First-principles data

formula & space group & case & measured & functional & remark & result \\
\hline
BiAsO$_{4}$ & Pmn2$_{1}$ & - & - & hybrid DFT (HSE06) & - & computed band gap 4.44 eV \\
GaNi$_{2}$Si$_{3}$ & P$\bar{4}$m2 & - & - & DFT (r2SCAN) & - & formation energy -0.38 eV/atom \\
NbMoIrPt & Pmmm & - & - & DFT (r2SCAN) & - & states at the Fermi level per eV per atom of its element (Nb 4d) 0.42; states at the Fermi level per eV per atom of its element (Mo 4d) 0.77; states at the Fermi level per eV per atom of its element (Ir 5d) 0.29; states at the Fermi level per eV per atom of its element (Pt 5d) 0.21 \\
Ga$_{2}$Rh$_{3}$Hf & P$\bar{3}$m1 & - & - & DFT (r2SCAN) & elastically unstable & elastic constant (C11) 260 GPa; elastic constant (C12) 203 GPa; elastic constant (C13) 155 GPa; elastic constant (C33) 304 GPa; elastic constant (C44) -4.1 GPa; elastic constant (C14) 62.2 GPa \\
Li2B4O7 & I41cd & electrons & - & r²SCAN + SOC & - & Seebeck coefficient at 900 K (doping 1e+18 per cm³) -587 μV/K; Seebeck coefficient at 900 K (doping 1e+19 per cm³) -390 μV/K; Seebeck coefficient at 900 K (doping 1e+20 per cm³) -201 μV/K; Seebeck coefficient at 900 K (doping 1e+21 per cm³) -55 μV/K \\
Zn$_{3}$LaN$_{3}$ & P6$_{3}$/mmc & - & - & DFT (r2SCAN) & - & mean Bader basin volume (La) 17.5 Å³; mean Bader basin volume (Zn) 11.5 Å³; mean Bader basin volume (N) 13.7 Å³ \\
tetragonal Bi2ErO4I & P4/mmm & - & - & r²SCAN shifted to the HSE06 gap & - & refractive index at 589 nm (across c) 2.58; refractive index at 589 nm (along c) 2.49 \\
CrF3 & R-3c & - & a = 4.989, c = 13.219 Å (VF3 type) & DFT (r2SCAN) & - & lattice constant a 4.913 Å; lattice constant c 13.293 Å \\
ScBiSe$_{3}$ & P2$_{1}$/m & - & - & r²SCAN shifted to the HSE06 gap + SOC & - & refractive index at long wavelengths 3.32; electronic permittivity 11.0; refractive index at 589 nm 3.86; birefringence at long wavelengths 0.267; birefringence at 589 nm 0.695; onset of direct absorption at 1 per μm 1.39 eV \\
V & Pmma & - & V (Im-3m): plasma energy = 5.29 eV (from infrared Drude fit, optical) & DFT (r2SCAN) & - & plasma frequency 6.43 eV; rms Fermi velocity 4.21 ×10⁵ m/s; resistivity times mean free path 5.33 ×10⁻¹⁶ Ω m²; lowest plasma frequency 5.38 eV; highest plasma frequency 7.03 eV; resistivity times mean free path along best axis 4.66 ×10⁻¹⁶ Ω m² \\
(10$\bar{1}$0) Pt$_{2}$Co surface & P$\bar{6}$2m & 12.6 Å thin film & - & PBEsol+DMFT & - & largest lasting moment of a d shell in the paramagnet 1.709 μB; largest instantaneous moment of a d shell 1.953 μB \\
CoGdH$_{6}$ & R$\bar{3}$m & - & - & DFT (r2SCAN) & - & net magnetic moment 0.00 μB/atom \\
SnLaF$_{7}$ & P2$_{1}$/c & - & - & DFT (r2SCAN) & - & highest phonon frequency 632 cm-1; mean phonon frequency 257 cm-1; Debye temperature of the mean phonon frequency 494 K; widest phonon gap 40 cm-1; zero point energy 47.8 meV/atom; isochoric specific heat at 298 K 0.491 J/(g K) \\
NASICON-type LiTi$_{2}$P$_{3}$O$_{12}$ & - & - & volume = 12.11 Å³/atom (diffraction) & DFT (r2SCAN) & - & volume 12.2 Å³/atom \\
Cs2La2CeS6 & C2/m & - & - & r²SCAN+rVV10 & - & computed band gap 1.47 eV \\
AlPt$_{2}$Sc$_{4}$ & R$\bar{3}$m & - & - & DFT (r2SCAN) & - & bulk modulus 108 GPa \\